Calculated properties

| crystal | symmetry | system | method | remark | result | observed |
|---|---|---|---|---|---|---|
| KPdTlAs2 | Cmcm | - | r2SCAN+rVV10 | - | density 6.18 g/cm3; E_coh 3.13 eV/atom | - |
| ordered Ga0.5Al0.5P | P3m1 | - | DFT-PBEsol | without LO-TO splitting | highest phonon wavenumber at q = 0 (without LO–TO splitting) 436 cm^-1 | - |
| TiCuAl2 | P4/mmm | - | PW91 | - | lowest ω_opt(Γ) (< 0 if imaginary) 173.8 cm^-1 | - |
| WSSe | - | Bi substituting for S in a sheet, 1 in 12 | PW91 | - | maximum local spin moment 0.227 μ_B | - |
| wolframite-type ZnMoO4 | - | - | the Bethe-Salpeter equation (on r2SCAN's bands) | - | Bethe-Salpeter binding energy E_b of the first singlet exciton 0.398 eV; first bright exciton energy above S_1 0.000 meV; first bright exciton's total oscillator strength 0.51 per nm³; oscillator strength f of the lowest-energy bright exciton, maximized over light polarization 1.5 per nm³; singlet–triplet exchange splitting of the lowest exciton 105.3 meV | - |
| NaMg4AlP4 | C2/m | without spin polarization | DFT-r2SCAN | - | density 2.23 g/cm3; E_coh 3.27 eV/atom | - |
| Co3NiSi8 | I4/mmm | (001) biaxial strain, ε_∥ = +2%, ε_⊥ = 0 | PET-OMat-S (machine-learned potential) | - | E_strain 8.942 meV per atom; mean biaxial stress (tension positive) 5.316 GPa | - |
| AgHgAsS3 | Cc | - | DFT-PBE | - | enthalpy of formation -0.12 eV/atom | - |
| ordered MnSb0.75As0.25 | P-6m2 | - | DFT-r2SCAN | - | largest atomic magnetic moment 3.91 μ_B; saturation magnetisation μ_0M_s 1.06 T; absolute value of the spin polarization at E_F 8 %; energy of the lowest non-ferromagnetic order relative to the ferromagnetic state 11 meV per magnetic atom | - |
| CaLuTe2 | R-3m | - | DFT-r2SCAN | - | ρ(300 K) 30.5 μΩ-cm | - |
| zinc blende CdS | - | external pressure of 2 GPa | DFT-PBEsol | - | average volume per atom 23.9 A^3/atom | CdS (F-43m) at ambient pressure: volume 24.81 Å³/atom (diffraction) |
| BaPtBi | P2_13 | - | r2SCAN+rVV10 | - | volume-normalized absorption cross-section of a small spherical particle in water, averaged over λ = 400–700 nm 18.8 μm² per μm³ | - |
| GaAlPS | P-3m1 | - | optB86b-vdW | - | enthalpy of formation -0.70 eV/atom | - |
| α-iodic acid (HIO3) | - | - | HSE06 with spin-orbit coupling | - | HSE06+SOC band gap 4.40 eV; valence-band-edge spin splitting calculated with HSE06 43 meV; spin splitting at the bottom of the conduction band with the HSE06 hybrid functional 373 meV; valley splitting at the valence band maximum (HSE06) 0.000 meV; HSE06 lowest direct band gap minus fundamental band gap, both including spin–orbit coupling 0.17 eV | - |
| Rb2As3 | Fmmm | - | DFT-HSE06 | - | calculated direct band gap 0.94 eV | - |
| CdGeP2 | Pna2_1 | - | DFT-r2SCAN | - | average effective mass of the heavier carrier 0.41 mₑ | - |
| Lu2IrSiTe | R3m | - | DFT-r2SCAN | - | spin polarization of the current (negative for minority spin) 0.0 %; ħω_p (minimum over directions) 0.69 eV; maximum plasma frequency over all directions 4.14 eV; ρ_0λ 24.0 10⁻¹⁶ Ω m²; product of bulk resistivity and mean free path along the most favourable axis 16.3 10⁻¹⁶ Ω m²; ρλ along the worst axis 402.1 10⁻¹⁶ Ω m² | - |
| HgZn2Se2Te | P3m1 | - | PET-OMAD-S (machine-learned potential) | - | compression modulus 53 GPa | - |
| SrEu2Cl6 | Immm | - | r2SCAN+U, with Eu²⁺ and U = 5 eV | - | bottom of the unoccupied 4f states (r2SCAN+U) 12.0 eV; position of the highest occupied 4f level (r2SCAN+U) 1.6 eV | - |
| 1T-TaS2 | P-3m1 | two-dimensional crystal, thickness 1 layer | r2SCAN+D3(BJ) | - | average nearest-neighbor distance 2.467 Å; separation of the outermost nuclei along the surface normal 3.027 Å; a-axis lattice constant 3.374 Å | - |
| ordered Mg0.5Zn0.5O | P4/mmm | - | DFT-PBEsol | - | S-wave velocity of the polycrystalline material 4.272 km/s; Debye temperature from elastic constants 666.6 K | - |
| K2ZnF4 | I4/mmm | - | r2SCAN+U, scaled to measurement | - | E_em(Mn²⁺) from r²SCAN+U 2.03 eV | - |
| BaSc2Se4 | Pnma | - | r2SCAN+rVV10 | - | calculated energy gap 1.26 eV | - |
| CsAu | Pm-3m | - | PBE+D3(BJ) | - | calculated E_g^dir 1.500 eV | - |
| Li2CaMnF6 | R3 | - | r2SCAN+U | - | enthalpy of formation -3.38 eV/atom | - |
| Ga2InN3 | I-4m2 | - | PET-OMAD-S (machine-learned potential) | - | enthalpy of formation -0.37 eV/atom | - |
| Ta9W4Os3S2 | P4mm | - | r2SCAN+rVV10 | - | density 16.74 g/cm3; energy above the convex hull of competing phases 91 meV per atom; E_coh 8.21 eV/atom; DOS at E_F 0.37 per eV per atom | - |
| ε-TiH2 | I4/mmm | strained +1.12% in shear between [001] and [110] | DFT-r2SCAN | - | lowest ω_opt(Γ) (< 0 if imaginary) 1083 cm^-1; λ 0.233; electron MFP at 300 K 8.264 nm | - |
| TlLi2Sb | Fm-3m | - | PBE0@PBE | - | calculated E_g^dir 0.962 eV | - |
| ordered Mo0.5W0.5Al3 | P4/mmm | - | EAM (force field) | doubtful: it relaxed to a cell whose proportions differ from the given one's by over 8% | average volume per atom 16.8 A^3/atom | - |
| CuIr | P4/mmm | - | MACE-MPA-0 (machine-learned potential) | without LO-TO splitting | highest phonon wavenumber at q = 0 (without LO–TO splitting) 209 cm^-1 | - |
| CrOBr2 | Immm | - | r2SCAN+rVV10 | - | net magnetization 0.00 μB/atom | - |